Simulation summary

| crystal | symmetry | theory | result | experiment |
|---|---|---|---|---|
| half-Heusler BiPdCe | - | HSE06 hybrid DFT | ε$_∞$ 17.0; index of refraction 4.12; n$_{max}$ − n$_{min}$ 0.000; reflectance in the transparent region below the gap 0.371; electronic contribution to the polarizability 16.0 Å³ per formula unit | - |
| MnFeP$_2$O$_8$ | Pmn2$_1$ | HSE06 hybrid DFT | ε$_∞$ 3.55; index of refraction 1.89; n$_{max}$ − n$_{min}$ 0.110; reflectance in the transparent region below the gap 0.094; electronic contribution to the polarizability 15.2 Å³ per formula unit | - |
| BaCaSe2 | R-3m | HSE06 hybrid DFT | ε$_∞$ 4.94; index of refraction 2.22; n$_{max}$ − n$_{min}$ 0.019; reflectance in the transparent region below the gap 0.144; electronic contribution to the polarizability 16.6 Å³ per formula unit | - |
| Ta$_2$Mn$_3$O$_8$ | I4$_1$/a | r2SCAN+U and HSE06 | ε$_∞$ 4.44; ionic contribution to the dielectric constant 61.1; index of refraction 2.11; n$_{max}$ − n$_{min}$ 0.021; reflectance in the transparent region below the gap 0.127; electronic contribution to the polarizability 19.9 Å³ per formula unit | - |
| AuLaBaTe$_2$S | Cmcm | HSE06 hybrid DFT | ε$_∞$ 7.75; index of refraction 2.78; n$_{max}$ − n$_{min}$ 0.052; reflectance in the transparent region below the gap 0.222; electronic contribution to the polarizability 30.1 Å³ per formula unit | - |
| COS | R3m | HSE06 hybrid DFT | ε$_∞$ 2.51; index of refraction 1.58; n$_{max}$ − n$_{min}$ 0.371; reflectance in the transparent region below the gap 0.051; electronic contribution to the polarizability 4.85 Å³ per formula unit | COS (R3m): refractive index 1.574 (film, at 670 nm, 50 K, two-angle laser interferometry) |
| LiRuF6 | R-3 | r2SCAN and HSE06 | ε$_∞$ 2.47; ionic contribution to the dielectric constant 3.46; index of refraction 1.57; n$_{max}$ − n$_{min}$ 0.003; reflectance in the transparent region below the gap 0.050; electronic contribution to the polarizability 7.74 Å³ per formula unit | - |
| SbP$_2$O$_6$F | C2/c | HSE06 hybrid DFT | ε$_∞$ 2.67; index of refraction 1.63; n$_{max}$ − n$_{min}$ 0.091; reflectance in the transparent region below the gap 0.058; electronic contribution to the polarizability 13.1 Å³ per formula unit | - |
| gamma-TeO$_2$ | - | HSE06 hybrid DFT | ε$_∞$ 4.09; minimum optical phonon frequency at q = 0 53 cm⁻¹; highest Γ-point phonon frequency including LO–TO splitting 849 cm⁻¹ | TeO2 (alpha, tetragonal paratellurite, P41212): electronic permittivity 5.38 (single crystal, along c, 300 K, FT-IR reflectance) |
| IrPSe | Pca2$_1$ | r2SCAN meta-GGA | ε$_∞$ 14.2; ionic contribution to the dielectric constant 3.12; index of refraction 3.77; n$_{max}$ − n$_{min}$ 0.075; reflectance in the transparent region below the gap 0.337; electronic contribution to the polarizability 9.66 Å³ per formula unit | - |
| HgAsP | P3m1 | HSE06 hybrid DFT | ε$_∞$ 13.7; index of refraction 3.70; n$_{max}$ − n$_{min}$ 0.675; reflectance in the transparent region below the gap 0.330; electronic contribution to the polarizability 14.5 Å³ per formula unit | - |
| Hf$_2$Sc$_2$O$_7$ | C2/m | HSE06 hybrid DFT | ε$_∞$ 3.50; index of refraction 1.87; n$_{max}$ − n$_{min}$ 0.062; reflectance in the transparent region below the gap 0.092; electronic contribution to the polarizability 17.3 Å³ per formula unit | - |
| RbVBr3 | P63/mmc | r2SCAN+U+rVV10 and HSE06 | ε$_∞$ 3.23; ionic contribution to the dielectric constant 4.22; index of refraction 1.80; n$_{max}$ − n$_{min}$ 0.094; reflectance in the transparent region below the gap 0.081; electronic contribution to the polarizability 15.1 Å³ per formula unit | - |
| Ba3ZrIr2O9 | P63/mmc | HSE06 hybrid DFT | ε$_∞$ 5.55; index of refraction 2.36; n$_{max}$ − n$_{min}$ 0.405; reflectance in the transparent region below the gap 0.163; electronic contribution to the polarizability 30.1 Å³ per formula unit | - |
| SnZrS$_4$ | C2/m | HSE06 hybrid DFT | ε$_∞$ 7.23; index of refraction 2.69; n$_{max}$ − n$_{min}$ 0.746; reflectance in the transparent region below the gap 0.210; electronic contribution to the polarizability 22.4 Å³ per formula unit | - |
| ZnTiMoP$_3$O$_{12}$ | R3c | r2SCAN+U shifted to the HSE06 gap | ε$_∞$ 3.68; birefringence Δn at long wavelengths 0.115; birefringence at 589 nm 1.071; photon energy hν at the 1 per micron onset of direct absorption 1.52 eV; calculated energy difference ΔE (absorption onset minus band gap) 0.01 eV | - |